DFT results

At the HSE06 level, Ba6Al4(B6O13)(B6O14)(BO3)2 in #2 (on the r2SCAN structure) shows a theoretical band gap of 6.29 eV.
According to HSE06, Sr3Ta2VO9 in P-3m1 has a theoretical band gap of 1.53 eV.
At the PBEsol level, TaV2C2 in #71 (on the lattice of ZrV2C2) shows a theoretical band gap of 0.00 eV.
At the HSE06 level, CsK2TiF6 in #14 shows a theoretical band gap of 3.27 eV.
According to r²SCAN+rVV10, Ta3MoSeS7 in R3m has a theoretical band gap of 0.00 eV.
According to HSE06, lead zirconate titanate 50/50 in #99 has a theoretical band gap of 3.46 eV.
At the PBE0 level, t-sodium tetrathiophosphate shows a theoretical band gap of 4.17 eV. Measurements on it find a band gap of 4.05 eV (powder, UV-vis diffuse reflectance).
At the GW (G0W0@PBEsol) level, calcium fluorotitanate (001) in #225 (8.2 Å film) shows a theoretical band gap of 10.37 eV.